Simulation summary

Crystal, Space group, Case, observed, Theory, Result
monoclinic SnHgLi2S2Te2, "C2, #5", -, -, r²SCAN, calculated smallest direct gap 1.444 eV
SrPdH6, R-3m, -, -, TPSS, calculated smallest direct gap 2.843 eV
Mg3ZnSTe3, R3m, -, -, GW (G0W0 from HSE06), calculated smallest direct gap 3.095 eV
AgAlSe2, P-4m2, -, "AgAlSe2 (chalcopyrite, I-42d): band gap 2.55 eV", HSE, calculated smallest direct gap 1.829 eV
cubic PtNa2, "Fm-3m, #225", -, -, LC-ωPBE, calculated smallest direct gap 4.672 eV
Ga3AlAs4, Cm, on the lattice of Ga3AlP4, "Ga0.75Al0.25As (alloy, F-43m): band gap 1.81 eV (film, 300 K, direct, reflectivity)", PBE0, calculated smallest direct gap 1.788 eV
monoclinic NbCuO3, "P21/c, #14", -, "NbCuO3 (C2/m): smallest direct gap 2.09 eV (powder, diffuse reflectance)", GW (G0W0 from r2SCAN), calculated smallest direct gap 1.334 eV; median energy of the optical transitions 4.654 eV
rhombohedral ordered CdS0.5Se0.5, "R3m, #160", +3% biaxial strain in the (0001) plane, -, WC, calculated smallest direct gap 0.490 eV
orthorhombic BiCdCaK2Sb, "I212121, #24", -, -, PBE0, calculated smallest direct gap 1.568 eV
monoclinic Mo2W2SeTe7, "Cm, #8", +1% biaxial strain in the (100) plane, -, rev-vdW-DF2, calculated smallest direct gap 0.835 eV
Ga3P2As, P3m1, -0.75% biaxial strain in the (0001) plane, -, LDA (VWN), calculated smallest direct gap 1.102 eV
orthorhombic BSe, "Fmm2, #42", -, -, HSE, calculated smallest direct gap 3.968 eV